Measured properties

| composition | conventional cell volume, lab-measured |
|---|---|
| PrB6 (CaB6 type, Pm-3m, 7 atoms per cell) | 70.39 Å³, or 10.06 Å³ per atom |
| Pd12Cu4S7 (I-43m, 46 atoms per cell, X-ray diffraction) | 698.8 Å³, or 15.19 Å³ per atom |
| NdS (Fm-3m, 8 atoms per cell, diffraction) | 184.2 Å³, or 23.03 Å³ per atom |
| EuB6 (Pm-3m, Z = 1, diffraction) | 73.56 Å³, or 10.51 Å³ per atom |
| NiAl (CsCl type (B2), Pm-3m, Z = 1) | 24.04 Å³, or 12.02 Å³ per atom |
| NdSb (Fm-3m, 8 atoms per cell, diffraction) | 252.3 Å³, or 31.54 Å³ per atom |
| Ca2ThSi8O20 (I422, 62 atoms per cell, diffraction) | 833.9 Å³, or 13.45 Å³ per atom |
| K (bcc, Im-3m, 2 atoms per cell, 293 K) | 151.8 Å³, or 75.88 Å³ per atom |